First-principles data

Calculations on CuCl<sub>2</sub> (space group P4<sub>2</sub>/mnm) with r2SCAN+rVV10 yield a density of 3.43 g/cm3, an energy relative to competing phases of 14 meV per atom and a cohesive energy of 3.04 eV per atom. In the lab, CuCl2 (C2/m) shows a cohesive energy of 2.85 eV per atom (heats of formation). In the lab, CuCl2 (tolbachite, C2/m) shows a density of 3.4 g/cm³.
Calculations on Sn2P2BrCl (space group P21) with r2SCAN+rVV10 yield a density of 4.30 g/cm3 and a cohesive energy of 3.28 eV per atom.
Calculations on the (11-20) surface of AuCuSn2 (space group P-3m1) (4.2 Å film) with PBEsol+D3 (remark: doubtful: it includes the strain energy of another functional's geometry) yield a surface energy of 1.26 J m⁻².
With DFT-PBE, we obtain for Ru<sub>2</sub>LaSi<sub>2</sub> (space group I4/mmm) an average volume per atom of 18.1 Å^3/atom.
With PET-OMAD-S (machine-learned potential), we obtain for LiBGeO<sub>4</sub> (space group I-4) (pressure: 1.5 GPa) an average volume per atom of 9.9 Å^3/atom. As measured, LiBGeO4 (I-4) at ambient pressure has a volume of 9.99 Å³/atom (diffraction).
Calculations on body-centered cubic Nb (uniaxial strain ∥ [110]: -3%) with EAM (force field) yield an E<sub>strained</sub> − E<sub>unstrained</sub> of 5.793 meV per atom and a uniaxial normal stress (compression negative) of -3.625 GPa.
With WC, we obtain for hexagonal diamond Si a reciprocal of the direction-averaged inverse hole effective mass of 0.263 m_0. In experiments on Si (phase not stated), the hole mass is 0.56 m_e (4.2 K).
With PBEsol+D3, we obtain for AuK<sub>3</sub>O (space group Pm-3m) (-1% equibiaxial strain in (001)) (remark: doubtful) a reciprocal of the direction-averaged inverse hole effective mass of 1.775 m_0.
With DFT-r2SCAN, we obtain for NiSi2P3 (space group Cc) an average volume per atom of 17.2 Å^3/atom.
With DFT-PBEsol, we obtain for Zr<sub>3</sub>As<sub>2</sub> (space group Pnma) a PBEsol orientation-averaged coefficient of linear thermal expansion α at 300 K in the full quasiharmonic approximation of 7.8 ppm/°C and a PBEsol thermal expansion mode cancellation ratio −α<sub>neg</sub>/α<sub>pos</sub> at 300 K of 0.0 %.
With DD-r2SCANH with spin-orbit coupling, we obtain for BiCs<sub>4</sub>H (space group Cmc2<sub>1</sub>) a theoretical band gap of 1.17 eV.
Calculations on Ir<sub>2</sub>Ho (space group Fd-3m) with DFT-PBE yield a density of 16.91 g/cm3, an energy relative to competing phases of -140 meV per atom and a Fermi-level density of states of 0.56 per eV per atom.
With DFT-r2SCAN, we obtain for jadeite-type AlNaGe<sub>2</sub>O<sub>6</sub> (space group C2/c) a frequency of the highest optical mode at q = 0 neglecting LO–TO splitting of 954 cm-1, a position of the strongest Raman peak between 700 and 1400 cm⁻¹ of 882 cm-1, a Raman efficiency of the most intense line between 700 and 1400 cm⁻¹ of 63.2 10⁻⁹ per cm and steradian, a Raman efficiency summed over all non-longitudinal modes between 700 and 1400 cm⁻¹ of 97.3 10⁻⁹ per cm and steradian and a peak area of the strongest Raman mode in the 700–1400 cm⁻¹ region normalized to the area of the entire spectrum of 20 %.
With DFT-r2SCAN, we obtain for YRh6P4 (space group P-6) a magnetic moment per atom of 0.00 μB/atom.
With PBEsol on HSE06 bands + SOC, we obtain for BeO (space group P4<sub>2</sub>/mnm) (applied [100]–[001] shear of +0.75%) a directionally averaged electron mobility at 300 K of 456.7 cm²/Vs.
With PET-OMAD-S (machine-learned potential), we obtain for B2 RuAl (space group Pm-3m) (at 3 GPa) a compression modulus of 218 GPa. Measurements on RuAl (Pm-3m) at ambient pressure find a bulk modulus of 208 GPa.
Calculations on ZrHfB<sub>2</sub> (space group P4/mmm) with DFT-PBE yield a lowest zone-center optical phonon frequency (negative if imaginary) of 140.7 cm-1.
With DFT-r2SCAN, we obtain for RbPt3B2 (space group P6/mmm) a density of 12.70 g/cm3, a cohesive energy of 5.24 eV per atom and a Fermi-level density of states of 0.21 per eV per atom.
Calculations on MgLiH<sub>3</sub> (space group R3c) with DFT-r2SCAN yield a magnetic moment per atom of 0.00 μB/atom.
Calculations on a (110)-oriented surface of SnPa<sub>3</sub>B (space group Pm-3m) with r2SCAN+rVV10 yield a surface energy of 1.79 J m⁻².
Calculations on zinc-blende BeSe (space group F-43m) (+1.5% uniaxial strain along [111], other dimensions held) with DFT-r2SCAN yield a theoretical band gap of 3.12 eV. Experimentally, unstrained BeSe (F-43m) has a band gap of 4.0 eV.
Calculations on Ta2Os4IrSiB2 (space group P4/mbm) with DFT-PBE yield a formation energy from the elements of -0.49 eV per atom.
With r2SCAN+rVV10, Reuss's bound at 300 K, we obtain for orthorhombic PdSe<sub>2</sub> (space group Pbca) a bulk modulus in the Reuss approximation at T = 300 K from the r2SCAN meta-GGA of 26 GPa.
Calculations on CsK3AuSb (space group Cmcm) (element: Cs) with a learned potential, harmonic, on a structure that the potential relaxed and DFT didn't yield a minimum optical mode frequency at Γ from a machine-learning force field (MLFF, imaginary modes negative) of 25 cm-1, a MLIP highest zone-center phonon frequency without the non-analytical correction of 152 cm-1, a minimum phonon frequency over cell-doubling q-points with a machine-learned interatomic potential (negative values denote imaginary frequencies) of 19 cm-1, an imaginary soft-mode frequency from an ML potential (most negative value, 0 if none) of 0 cm-1, a maximum phonon frequency (machine-learning potential) of 155 cm-1 and a ⟨ω<sub>ph</sub>⟩ (ML potential) of 76 cm-1.